Benchmark for Y3Fe5O12 (Ia-3d)

### Band gap
| source | value | notes |
|---|---|---|
| PBEsol | 0.00 eV | calculated |
| PBEsol-1/2, on the r²SCAN+U structure | 1.81 eV | calculated |
| HSE06 | 3.21 eV | calculated |
| HSE06+D3 | 3.19 eV | calculated |
| PBE0 | 3.97 eV | calculated |
| PBE | 0.65 eV | calculated |
| LDA | 0.12 eV | calculated |
| RPBE | 0.83 eV | calculated |
| r²SCANh, on the r²SCAN+U structure | 2.78 eV | calculated |
| vdW-DF2 | 0.67 eV | calculated |
| mTASK, on the r²SCAN+U structure | 2.97 eV | calculated |
| BEEF-vdW | 0.92 eV | calculated |
| LC-ωPBE, on the r²SCAN+U structure | 8.45 eV | calculated |
| r2SCAN | 1.52 eV | calculated |
| lab | 2.8 eV | - |
| lab | 3.0 eV | - |

### Density
| source | value | notes |
|---|---|---|
| r²SCAN+U | 5.15 g/cm³ | calculated |
| r2SCAN | 5.128 g/cm³ | calculated |
| lab | 5.17 g/cm³ | cubic, single crystal, 298 K |
| lab | 5.165 g/cm³ | garnet, X-ray density |
| lab | 5.169 g/cm³ | garnet |

### Debye temperature
| source | value | notes |
|---|---|---|
| r²SCAN+U | 561 K | calculated |
| LDA | 539 K | calculated |
| RPBE | 509 K | calculated |
| PBE | 520 K | calculated |
| PBEsol | 529 K | calculated |
| BLYP | 517 K | calculated |
| PBE0 | 569 K | calculated |
| B3LYP | 562 K | calculated |
| HSE06 | 569 K | calculated |
| r²SCAN+rVV10 | 557 K | calculated |
| HSEsol | 576 K | calculated |
| HSE06+D3 | 574 K | calculated |
| revPBE | 512 K | calculated |
| r2SCAN | 556 K | calculated |
| lab | 472 K | garnet, powder, Fe at tetrahedral 24d site, from recoil-free fraction, Mössbauer absorption area |
| lab | 562 K | garnet, from elastic constants |
| lab | 600 K | - |

### Highest zone-center phonon (calculated without LO-TO splitting)
| source | value | notes |
|---|---|---|
| r²SCAN+U | 732 cm⁻¹ | calculated |
| r2SCAN | 729.6 cm⁻¹ | calculated |
| SevenNet-0 (machine-learned potential) | 711.8 cm⁻¹ | calculated |
| lab | 739 cm⁻¹ | single crystal, polarised Raman scattering |

### Static dielectric constant
| source | value | notes |
|---|---|---|
| r²SCAN+rVV10, with HSE06's ε∞ | 16.8 | calculated |
| PBE | 28.1 | calculated |
| r²SCAN+D3, with HSE06's ε∞ | 17 | calculated |
| revPBE+D3 | 25.9 | calculated |
| RPBE | 30.3 | calculated |
| PBEsol | 27.4 | calculated |
| PBE+D3 | 26.6 | calculated |
| B3LYP | 18.9 | calculated |
| revPBE | 29.5 | calculated |
| r²SCAN+D4, with HSE06's ε∞ | 17.1 | calculated |
| r²SCAN+U, with HSE06's ε∞ | 16 | calculated |
| BLYP | 31.3 | calculated |
| PBE+U | 19.7 | calculated |
| r²SCAN, with HSE06's ε∞ | 17.5 | calculated |
| lab | 15.5 | 298 K, at 10 GHz, microwave ferrite substrate |
| lab | 15.7 | garnet |
| lab | 15 | garnet, ceramic |
| lab | 16.3 | garnet, ceramic, at X-band |

### C44
| source | value | notes |
|---|---|---|
| PBE0 | 78.7 GPa | calculated |
| PBE+D3 | 66.8 GPa | calculated |
| B3LYP | 76.8 GPa | calculated |
| PBE+U | 68.1 GPa | calculated |
| LDA | 70.9 GPa | calculated |
| PBEsol | 68.1 GPa | calculated |
| r2SCAN | 74.5 GPa | calculated |
| r²SCAN0 | 83.3 GPa | calculated |
| HSE06 | 78.6 GPa | calculated |
| r²SCANh | 78.3 GPa | calculated |
| r²SCAN+U | 75.6 GPa | calculated |
| RPBE | 64 GPa | calculated |
| r²SCAN+D4 | 75 GPa | calculated |
| PBE | 66.2 GPa | calculated |
| lab | 76.4 GPa | garnet, single crystal, 298 K, adiabatic |

### Curie temperature
| source | value | notes |
|---|---|---|
| r2SCAN | 581 K | calculated |
| lab | 280 °C, or 553 K | garnet, commercial microwave ferrite G-113 |

### Electronic dielectric constant
| source | value | notes |
|---|---|---|
| PBEsol | 10.9 | calculated |
| HSE06 | 4.59 | calculated |
| PBE+D3 | 9.65 | calculated |
| RPBE | 8.44 | calculated |
| r²SCAN+U shifted to the HSE06 gap | 4.37 | calculated |
| revPBE | 8.66 | calculated |
| B3LYP | 4.86 | calculated |
| r²SCAN+U with independent particles and r²SCAN+U's gap, on the r²SCAN+U structure | 4.85 | calculated |
| PBE0 | 4.56 | calculated |
| r²SCAN+U and HSE06 | 4.6 | calculated |
| BLYP | 9.54 | calculated |
| revPBE+D3 | 9.09 | calculated |
| HSE06+D3 | 4.62 | calculated |
| PBE | 9.36 | calculated |
| lab | 4.84 | garnet |
| lab | 5 | garnet, approximate value |